With HSE, we obtain for NiFe(BO3)2 (R-3) a theoretical Eg of 0.00 eV.
With r²SCAN+rVV10, we obtain for monoclinic Tb3NTe3 (P21/c, #14) a cell volume per atom of 28.2 Å^3/atom.
Calculations on orthorhombic Hf4C2As (Cmcm, #63) with r²SCAN yield a band center ε_4p − EF of occupied As states of -4.42 eV.
Calculations on P-gold(I) bromide with r²SCAN+rVV10 yield a maximum phonon frequency of 244 cm^-1, a ⟨ωph⟩ of 99 cm^-1, a Debye temperature θD from the average phonon frequency of 190 K, a max. phononic bandgap width of 30 cm^-1, a vibrational energy at 0 K of 18.4 meV per atom and a specific heat cv at 298 K of 0.175 J g⁻¹ K⁻¹.
Calculations on Ga vacancy in GaAl3P4 (P-43m) with r²SCAN with HSE06 band edges (remark: further charges may be stable) yield an E_ZPL (hole capture, initial charge -2) of 1.35 eV, a Franck–Condon relaxation energy on hole trapping by the -2 charge state of 0.17 eV, an average vibrational quantum for hole capture by a center of charge -2 of 28 meV, a lower bound on the electron–phonon coupling strength (Huang–Rhys S) for hole capture at defect charge -2 of 6.0, a classical nonradiative hole-trapping barrier (defect charge -2 before capture) of 2.08 eV and an emission maximum assuming radiative hole capture by a center of charge -2 of 1.18 eV.
Experimentally, Cr3Si (Pm-3n) has a shear modulus of 137 GPa, a Young's modulus of 351 GPa, a Poisson's ratio of 0.286, a C11 of 415.5 GPa (single crystal, ultrasonic wave speeds) and a C12 of 98.7 GPa. With optB88-vdW, we obtain for cubic trichromium silicide (Pm-3n, #223) an effective isotropic shear modulus μ of 148 GPa, an aggregate Young's modulus of 369 GPa, an effective isotropic Poisson ratio of 0.250, a C11 of 472 GPa, a C12 of 133 GPa and a C13 of 133 GPa.
Calculations on substitutional C on the Si site at the NiSi(010)/Si(001) interface (1.69×10¹⁴ cm⁻²) with r²SCAN (remark: another sort of site lies lower; an idealized interface; this method failed its lab check) yield a Schottky barrier height for electrons of 0.52 eV and a p-type Schottky barrier height of 0.26 eV.
With r²SCAN+rVV10, we obtain for triclinic C30H38N6O2 (P-1, #2) an electron occupation of the 2p subshell per carbon atom of 2.7, a centre of gravity of the occupied C 2p states with respect to the top of the valence band of -5.85 eV, an electron occupation of the 1s subshell per hydrogen atom of 0.7, a centre of gravity of the occupied H 1s states with respect to the top of the valence band of -6.04 eV, an electron occupation of the 2p subshell per oxygen atom of 4.1 and a centre of gravity of the occupied O 2p states with respect to the top of the valence band of -5.40 eV.
Calculations on hole-type charge carriers in monoclinic HgAg2SiTeS3 (Cm, #8) with HSE06 + SOC yield a thermopower at 600 K for a doping level of 1e+18 cm⁻³ of 645 μV K⁻¹, a thermopower at 600 K for a doping level of 1e+19 cm⁻³ of 447 μV K⁻¹, a thermopower at 600 K for a doping level of 1e+20 cm⁻³ of 254 μV K⁻¹ and a thermopower at 600 K for a doping level of 1e+21 cm⁻³ of 89 μV K⁻¹.
With r²SCAN, we obtain for tetragonal Al2Rh3Fe (P4/mmm, #123) a magnetization M of 0.73 μ_B/atom.
With r²SCAN, we obtain for Y2Au3Zn4Ga (P-4m2) an electron occupation of the 4s subshell per gallium atom of 1.4, a band center ε_4s − EF of occupied Ga states of -6.58 eV, an electron occupation of the 4p subshell per gallium atom of 3.0 and a band center ε_4p − EF of occupied Ga states of -3.22 eV.
With r²SCAN, we obtain for rhombohedral AlGa2AgSc4 (R-3m, #166) an electron occupation of the 4p subshell per gallium atom of 2.7, a band center ε_4p − EF of occupied Ga states of -2.50 eV, an electron occupation of the 3p subshell per aluminum atom of 2.4 and a band center ε_3p − EF of occupied Al states of -2.62 eV.
With r²SCAN with HSE06 band edges, we obtain for interstitial W in diamond-cubic Ge (Fd-3m) (in the growth that favours it most) an E_f(q = +3, EF = E_VBM) of 5.26 eV, an E_f(q = +2, EF = E_VBM) of 4.84 eV, an E_f(q = +1, EF = E_VBM) of 4.83 eV, an E_f(q = 0, EF = E_VBM) of 5.19 eV, an E_f(q = -1, EF = E_VBM) of 6.29 eV and an E_f(q = -2, EF = E_VBM) of 7.05 eV.
When C20H14 (P21) is measured, the volume is 9.96 Å³/atom (180 K, diffraction). Calculations on monoclinic C20H14 (P21, #4) with r²SCAN+rVV10 yield a cell volume per atom of 9.4 Å^3/atom.
Calculations on tetragonal Ga8ZnMg2 (P4/mmm, #123) with r²SCAN yield a nearest-neighbour Zn–Ga distance of 2.64 Å, a minimum Ga–Ga interatomic distance of 2.86 Å and a nearest-neighbour Mg–Ga distance of 2.90 Å.
With optB88-vdW, we obtain for cubic Al2CoIr (Fm-3m, #225) (with the lattice vectors of IrRhAl2) an electronic DOS in a window of about ±0.2 eV centered on the Fermi energy of 0.454 states/eV per atom, a mean magnitude of the group velocity on the Fermi surface of 3.655 10⁵ m/s, a near-EF spin polarization of 36.42 % and a largest local magnetic moment (spin contribution) of 0.249 Bohr magnetons.
Calculations on triclinic C12H18 (P-1, #2) with r²SCAN + SOC yield a valence-band spin splitting Δv of 0.00 meV, a valence-band spin-splitting coefficient α of 0.00 eV Å, a SOC-induced conduction-band spin splitting of 0.00 meV and a spin-splitting strength α in the conduction band of 0.00 eV Å.
Calculations on the (11-20) surface plane of rhombohedral hafnium indium carbide (R3m, #160) (d_slab = 6.6 Å) with GGA-PBEsol yield an electronic DOS in a window of about ±0.2 eV centered on the Fermi energy of 0.734 states/eV per atom.
With HSE, we obtain for tetragonal CoNaH4 (P4/mmm, #123) a theoretical smallest direct gap of 0.49 eV.
Calculations on orthorhombic ScBaLiTe3 (Cmcm, #63) with r²SCAN+rVV10 yield an electron effective mass along the a axis of 0.30 m0, a conduction-band effective mass along b of 0.76 m0 and an electron effective mass along c of 0.96 m0.
With r²SCAN, we obtain for orthorhombic Ga3CuO6 (Pmna, #53) a D_calc of 5.68 g/cm3, an energy relative to competing phases of 80 meV per atom and an energy of cohesion of 4.59 eV/atom.
With r²SCAN, we obtain for orthorhombic PtCeH (Cmcm, #63) an electronic density of states N(EF) with SO coupling of 0.82 per eV per atom.
With r²SCAN+rVV10, we obtain for Y6PtTe5 (C2/m) an elastic modulus c46 of 12.2 GPa.
Calculations on the point defect P_{Si} in wurtzite-stannite ZnAg2SiS4 with r²SCAN with HSE06 band edges yield an E_ZPL (hole capture, initial charge -1) of 1.61 eV, a Franck–Condon relaxation energy on hole trapping by the -1 charge state of 0.87 eV, an average vibrational quantum for hole capture by a center of charge -1 of 11 meV, a lower bound on the electron–phonon coupling strength (Huang–Rhys S) for hole capture at defect charge -1 of 81.9, a classical nonradiative hole-trapping barrier (defect charge -1 before capture) of 0.15 eV and an emission maximum assuming radiative hole capture by a center of charge -1 of 0.73 eV.